DFT results

Formula	Space group	Case	Theory	Volume per atom [Å^3/atom]	measured
NiVO3	P-1	-	r2SCAN+U	9.8	-
IrSn2	Fm-3m	-	r²SCAN	21.5	volume = 21.22 Å³/atom (diffraction)
CsFeSnS3	Fmm2	-	r²SCAN	28.5	-
ZrP₂S₆	P4₂/m, tetragonal	-	r²SCAN	24.5	-
NaTl₂AlF₆	Fm3̄m, cubic	-	r2SCAN+rVV10	14.0	-
A15 Nb₃In	-	-	SCAN	18.5	volume = 18.64 Å³/atom (diffraction)
AuAg₂Sb₂	P3̄m1, trigonal	pressurized to 2 GPa	PET-MAD-S 1.6 (machine-learned potential)	21.3	-
hexagonal K₃As	-	-	GGA-PBE	38.6	volume = 36.99 Å³/atom (diffraction)
rhombohedral Al₄C₃	R3̄m, rhombohedral	pressurized to 5 GPa	PET-OMAD-S (machine-learned potential)	11.2	Al4C3 (R-3m) at ambient pressure: volume = 11.42 Å³/atom (diffraction)
Cs₃FeCl₄F₂	P4/mmm, tetragonal	-	r2SCAN+U+rVV10	26.7	-
AlPO₄	C2, monoclinic	-	r²SCAN	16.2	volume = 15.72 Å³/atom (diffraction)
MgFe₂TiO₆	R3, rhombohedral	-	r2SCAN+U	10.2	-